First-principles data

1. InGa₃Al₂P₆ (Pmm2, no. 25): GFN1-xTB (tight binding) lowest optical phonon at the zone centre (negative if imaginary) 57.98 cm⁻¹
2. Y₂NiZn₂ (C2/m, no. 12): r2SCAN (remark: metallic, and in good metals electrons carry most of the heat) bulk over shear modulus 4.20, longitudinal sound speed 4.03 km/s, transverse sound speed 1.71 km/s, mean sound speed 1.94 km/s, Debye temperature 212 K, minimum lattice thermal conductivity 0.56 W/(m K)
3. Al2S3 (R-3c): HSE06 complexity factor of the holes in HSE06 5.4, hole mass in HSE06, in the lightest direction 0.82 mₑ, hole mass in HSE06, in the heaviest direction 1.09 mₑ, least vertical distance from the holes' band to the next, near its edge, in HSE06 0.04 eV, assured complexity factor of the holes in HSE06 5.4, assured density-of-states mass of the holes in HSE06 2.73 mₑ
4. In₃Al₃Sb₂As₄ (P3m1, no. 156), at a pressure of 3 GPa: HSE06 lowest optical phonon at the zone centre (negative if imaginary) 30.23 cm⁻¹
5. β-Al0.25In0.25Ga1.5O3/β-Al0.25Ga1.75O3 on β-Al0.25In0.25Ga1.5O3(−201): a dielectric-dependent hybrid + SOC (remark: this method failed a lab check: barrier for holes) hole barrier from the first layer into the second 0.0966 eV
6. Lu2Au2In (P4/mbm): r2SCAN permittivity at 633 nm (ε1) -11, permittivity at 633 nm (ε2) 19
7. IrV₂O₅ (P1, no. 1): r2SCAN+U volume 10.6 Å³/atom
8. AlPoBr (P21/c), at 300 K: r2SCAN+rVV10 median speed (heat carriers along the worst direction) 0.68 km/s, median lifetime (heat carriers along the worst direction) 13 ps
9. RuVCl₆ (P31m, no. 157): r2SCAN+U+rVV10 mean Bader charge (Ru) 1.17 e, mean Bader charge (V) 1.70 e, mean Bader charge (Cl) -0.48 e
10. Y2Ir3Ge (P63/mmc): r2SCAN shear modulus 80.2 GPa, Young's modulus 209 GPa, Poisson ratio 0.31, density 12.9 g/cm³, hydrostatic bulk modulus 180 GPa, universal anisotropy index 0.52
11. Cs₃TaS₄ (Pnma, no. 62): r2SCAN+rVV10 rms displacement at 298 K (S, a) 0.157 Å, rms displacement at 298 K (S, b) 0.191 Å, rms displacement at 298 K (S, c) 0.165 Å
12. NaBaBi (P-62m, no. 189): r2SCAN+rVV10 energy above hull 0.0 meV/atom, cohesive energy 2.94 eV/atom, density 5.61 g/cm³, formation energy with spin-orbit coupling -0.956 eV/atom
13. Li₂ThSb₂ (P-3m1, no. 164): r2SCAN+rVV10 computed band gap 0.81 eV
14. La12Sn3TcO24 (R-3): r2SCAN density 6.00 g/cm³, energy above competing phases 150 meV/atom, cohesive energy 6.37 eV/atom
15. TaW₃Mo₈ (Cmmm, no. 65): r2SCAN absorption of a small sphere in water (400 to 700 nm) 9.5 μm²/μm³, absorption of a small sphere in water (700 to 1350 nm) 4.4 μm²/μm³
16. Ba₂Pd₂Sn (C2/c, no. 15): r2SCAN absorption of a small sphere in water (400 to 700 nm) 24 μm²/μm³, absorption of a small sphere in water (700 to 1350 nm) 6.2 μm²/μm³
17. TaCo₄Zn (F-43m, no. 216): r2SCAN plasma frequency 3.35 eV, rms Fermi velocity 2.26 ×10⁵ m/s, resistivity times mean free path 11.0 ×10⁻¹⁶ Ω m², spin polarisation of current 2 %
18. InGa₄P₂As₃ (R3m, no. 160), ε_biax = -1.2% in the (0001) plane: r2SCAN lowest optical phonon at the zone centre (negative if imaginary) 43.33 cm⁻¹
19. Mo₁₃C₁₀ (Imm2, no. 44), NSP calculation: r2SCAN volume 11.1 Å³/atom
20. Ti₂PtZn₂ (I4/mmm, no. 139): r2SCAN quadrupole coupling size (Zn) 4.57 MHz, highest NQR line (Zn) 1.37 MHz
21. Ca₂SiSe₄ (Pnma, no. 62): an estimate of Ce³⁺'s light (PBEsol ΔSCF and a learned potential's force constants, scaled to measurement) estimated energy of Ce³⁺'s 5d-4f emission 2.36 eV
22. La₂ZrO₅ (Pnma, no. 62): r2SCAN shear modulus 62 GPa, Young's modulus 163 GPa
23. B1 strontium oxide, ε_biax = +1% in the (110) plane: HSE06+BSE binding energy of the lowest direct exciton 0.434 eV, energy of the lowest bright exciton 4.431 eV, refractive index at 589 nm with excitons 2.071; vs measured: unstrained SrO (Fm-3m): refractive index = 1.871 (at 589 nm)
24. Au₂ZnSiTe₄ (I-4, no. 82): optB88-vdW formation energy -0.12 eV/atom